The electron affinity of gold (Au) is 2.31 eV. Mercury (Hg) has no positive electron affinity: its atomic anion is unbound. What is the electron affinity of thallium (Tl)? It is 0.32 eV. The measured electron affinity of lead (Pb) is 0.36 eV. The electron affinity of bismuth (Bi) is 0.94 eV. Astatine (At) has an electron affinity of 2.42 eV.